Calculated properties

Cmce CoGe2(110) on F-43m BeTe(110)
functional: r2SCAN+rVV10
remark: this method failed a lab check: work of separation
interfacial work of separation: 0.839 J m⁻²

LaSr$_2$O$_3$ [C2/m]
functional: r2SCAN
net magnetic moment μ: 0.00 μB per atom

GaSr$_2$O$_3$Cl [P4/nmm]
functional: r2SCAN
dE_g/dP: 72.6 meV/GPa
calculated change in band gap per unit volumetric strain: -4.48 eV
bulk modulus B: 61.8 GPa

SbF$_3$ [Pnma]
functional: r2SCAN+rVV10
vibrational Helmholtz free energy at 50 K: 44 meV per atom
vibrational Helmholtz free energy at 100 K: 40 meV per atom
vibrational Helmholtz free energy at 200 K: 22 meV per atom
vibrational Helmholtz free energy at 298 K: -5 meV per atom
vibrational Helmholtz free energy at 600 K: -127 meV per atom
vibrational Helmholtz free energy at 1000 K: -347 meV per atom

GdAsO$_3$ [P2$_1$/c]
functional: r2SCAN
As quadrupolar coupling constant C$_Q$ (absolute value): 204 MHz
highest zero-field quadrupole resonance frequency of the As nuclei: 102 MHz

α-quartz GeO$_2$, Hf–vacancy complex (Hf$_{\mathrm{Ge}}$–V$_{\mathrm{O}}$)
functional: HSE06
(+2/0) level relative to the valence band maximum: 3.29 eV
(+2/0) level's depth below the conduction band minimum: 2.18 eV

CoIrLa$_6$(10$\bar{1}$0) [R$\bar{3}$], 5.9 Å thick film
functional: PBEsol
calculated E$_g$: 0.00 eV

Zn3BeTe4 [I-42m], Fe on Zn's site, site 2a at 0 0 0
functional: r2SCAN+rVV10 with HSE06 band edges
E$_{ZPL}$ (hole capture, initial charge -1): 1.56 eV
lattice relaxation energy for hole capture by the -1 charge state: 0.10 eV
PL peak position for radiative hole capture by the -1 charge state: 1.45 eV
photoluminescence linewidth at room temperature for recombination of a valence-band hole with the defect in charge state -1: 0.17 eV

Zn3WN4 [Pmn21], P substituting for N (site 3 of 3), 6.25% P
functional: r2SCAN
calculated max. energy gap near E$_F$: 2.451 eV
calculated HOMO-LUMO gap: 2.451 eV
expt.: undoped Zn3WN4 (Pmn21): band gap = 4.0 eV (powder, diffuse reflectance)

P-4m2 AlInAs2(100) [zincblende (110)] on Pbca ZnAs(001)
functional: r2SCAN+rVV10
interfacial work of separation: 0.911 J m⁻²
shortest nearest-neighbor distance across the interface: 2.43 Å
dipole potential step across the interface: 0.112 eV

a-Si$_{40}$N$_{40}$O$_{20}$ (at.%), Hf at the Si position, avg. over sites
functional: HSE06
remark: this method missed its lab check in oxides; a learned potential made the glass; only 3 of 6 sites gave a value
E$_t$ − E$_V$, vertical transition 0 → -1: 4.56 eV
vertical transition level (0 → -1), depth below the conduction band minimum: -0.01 eV

Al$_2$Au$_4$Mg [P6$_3$/mmc]
functional: r2SCAN
average QTAIM atomic volume of Mg: 5.8 Å3
average QTAIM atomic volume of Au: 24.8 Å3
average QTAIM atomic volume of Al: 6.8 Å3

VSi$_2$/Si(110) Schottky contact, with segregated Se
functional: r2SCAN with HSE06 band edges
remark: this method failed its lab check
φ$_{Bn}$: 0.33 eV
φ$_{Bp}$: 0.79 eV

CaHfO3 [R3c]
functional: HSE06+BSE
electron–hole binding energy of the lowest direct excitonic state: 0.610 eV
first bright exciton energy E$_X$: 5.985 eV
refractive index at 589 nm including excitonic effects: 2.086

Sr2BiCl [R-3m]
functional: PBEsol
lowest Γ-point phonon frequency excluding acoustic modes (imaginary reported as negative): 64.49 cm^-1

Ca3Al2(SO4)(OH)2F8·2H2O [C2/c]
functional: r2SCAN
second-order elastic constant C$_{11}$: 111 GPa
second-order elastic constant C$_{12}$: 37.0 GPa
second-order elastic constant C$_{13}$: 41.3 GPa
second-order elastic constant C$_{22}$: 138 GPa
second-order elastic constant C$_{23}$: 49.9 GPa
second-order elastic constant C$_{33}$: 107 GPa

Al$_4$AuCu(001) [P4/mmm], Au-terminated, with 2 Al beneath and, on the other side, terminated by 2 Al, with Cu beneath
functional: r2SCAN
mean specific surface energy: 1.61 J m⁻²
average of the principal surface stresses (mean of both faces, tension positive): 0.5 N/m

B3 BeS, under biaxial strain of +0.75% in the (111) plane
functional: WC
conduction-band effective mass: 0.36 m_e

Ta7V6 [R-3m]
functional: r2SCAN
mean Bader effective charge Q$_B$ of Ta: -0.04 e
mean Bader effective charge Q$_B$ of V: 0.04 e

PbZnCu$_2$S$_4$ [P$\bar{4}$2m]
functional: PBEsol
DOS within ~0.2 eV of E$_F$: 0.253 states/eV per atom

AgPtLa$_2$Ge$_4$ [Amm2]
functional: r2SCAN
average QTAIM atomic volume of La: 22.9 Å3
average QTAIM atomic volume of Pt: 23.4 Å3
average QTAIM atomic volume of Ag: 20.4 Å3
average QTAIM atomic volume of Ge: 21.1 Å3

Au$_2$MgF$_{12}$ [P$\bar{4}$m2]
functional: r2SCAN+rVV10
conduction-band effective mass: 1.80 m_e

Ba$_3$Ge$_6$O$_9$N$_4$ [P3], holes
functional: r2SCAN+SOC
remark: The holes are so heavy that they may hop rather than move in bands, which the calculation assumes
Seebeck coefficient at 600 K and a carrier concentration of 1e+18 cm⁻³: 792 μV/K
Seebeck coefficient at 600 K and a carrier concentration of 1e+19 cm⁻³: 594 μV/K
Seebeck coefficient at 600 K and a carrier concentration of 1e+20 cm⁻³: 395 μV/K
Seebeck coefficient at 600 K and a carrier concentration of 1e+21 cm⁻³: 192 μV/K

junction between In$_x$Ga$_{1-x}$P (x = 0.6875) and GaAs$_{1-x}$P$_x$ (x = 0.0625), strained to GaAs (001)
functional: HSE06+SOC
CBO (GaAs$_{0.9375}$P$_{0.0625}$ − In$_{0.6875}$Ga$_{0.3125}$P): 0.042 eV
VBO (In$_{0.6875}$Ga$_{0.3125}$P − GaAs$_{0.9375}$P$_{0.0625}$): -0.358 eV
calculated E$_g$(In$_{0.6875}$Ga$_{0.3125}$P): 1.670 eV
calculated E$_g$(GaAs$_{0.9375}$P$_{0.0625}$): 1.354 eV